Computed values

Task: estimate the r2SCAN result for orthorhombic V12Al3As (space group Pmmm, #47).
Answer: ΔE_hull 80 meV atom⁻¹, energy of cohesion 4.62 eV per atom, total DOS at the Fermi energy 1.20 per eV per atom, Sommerfeld constant without mass enhancement 45.4 mJ/(mol K²) and crystallographic density D_x 5.82 g/cm³

Task: estimate the r2SCAN result for trigonal ordered Hf0.25Zr0.75Zn2 (space group P3m1, #156).
Answer: ΔE_hull 9 meV atom⁻¹, energy of cohesion 3.28 eV per atom, total DOS at the Fermi energy 0.41 per eV per atom, Sommerfeld constant without mass enhancement 2.91 mJ/(mol K²), crystallographic density D_x 8.20 g/cm³ and ΔE_f with SOC -0.344 eV per atom

Q: What does r2SCAN give for MoRu3 (space group Pmmn)?
A: The ΔE_hull is 61 meV atom⁻¹, the energy of cohesion is 6.12 eV per atom, the total DOS at the Fermi energy is 0.87 per eV per atom, the Sommerfeld constant without mass enhancement is 8.24 mJ/(mol K²) and the crystallographic density D_x is 11.81 g/cm³.

Q: What does PBEsol+DMFT give for tetragonal Ti4PtGa (space group I422, #97) (on the lattice of Zr4PtGa)?
A: The Sommerfeld coefficient γ is 44.502 mJ/(mol K²).

Q: What does r2SCAN give for rhombohedral Ca3Pt2 (space group R-3, #148)?
A: The ΔE_hull is 0.0 meV atom⁻¹, the energy of cohesion is 4.43 eV per atom, the total DOS at the Fermi energy is 0.38 per eV per atom, the Sommerfeld constant without mass enhancement is 4.45 mJ/(mol K²), the crystallographic density D_x is 6.78 g/cm³ and the ΔE_f with SOC is -0.861 eV per atom.

Q: What does PBEsol+DMFT give for rhombohedral PdPt2Si4 (space group R-3m, #166) (-0.8% biaxial strain in the (0001) plane)?
A: The Sommerfeld coefficient γ is 5.530 mJ/(mol K²).

Q: What does r2SCAN give for orthorhombic Ni3VTe2S2 (space group Cmm2, #35)?
A: The ΔE_hull is 86 meV atom⁻¹, the energy of cohesion is 4.12 eV per atom, the total DOS at the Fermi energy is 0.68 per eV per atom, the Sommerfeld constant without mass enhancement is 12.88 mJ/(mol K²), the crystallographic density D_x is 5.58 g/cm³ and the ΔE_f with SOC is -0.478 eV per atom.

Task: estimate the a learned potential, quasi-harmonic to first order, at constant pressure, on a structure that the potential relaxed and DFT didn't result for triclinic Ca9Sn3Si4O16I8 (space group P1, #1).
Answer: heat capacity at constant pressure at 300 K by a learned potential 816 J/(mol K)

Task: estimate the r2SCAN result for Sr3V2H2O5 (space group Immm).
Answer: C_v(50 K) 32 J/(mol K), C_v(100 K) 98 J/(mol K), C_v(200 K) 179 J/(mol K), C_v(298 K) 220 J/(mol K), C_v(600 K) 268 J/(mol K) and C_v(1000 K) 286 J/(mol K)

Task: estimate the r2SCAN result for tetragonal Sc2HfAs3 (space group I4/mmm, #139).
Answer: ΔE_hull 9 meV atom⁻¹, energy of cohesion 5.29 eV per atom, total DOS at the Fermi energy 0.25 per eV per atom, Sommerfeld constant without mass enhancement 3.60 mJ/(mol K²), crystallographic density D_x 6.78 g/cm³ and ΔE_f with SOC -1.453 eV per atom

Task: estimate the PBEsol+DMFT result for orthorhombic PdSn4 (space group Ccce, #68) (+1% uniaxial strain along [100]).
Answer: Sommerfeld coefficient γ 3.305 mJ/(mol K²)
When PdSn4 (Aea2) is measured, the Sommerfeld coefficient is 7 mJ/(mol K²) (at low temperatures, by relaxation calorimetry, on a single crystal).

Task: estimate the r²SCAN+rVV10 result for SnSbAs2 (space group Cm).
Answer: ΔE_hull 30 meV atom⁻¹, energy of cohesion 3.12 eV per atom, total DOS at the Fermi energy 0.39 per eV per atom, Sommerfeld constant without mass enhancement 3.64 mJ/(mol K²), crystallographic density D_x 6.57 g/cm³ and ΔE_f with SOC -0.019 eV per atom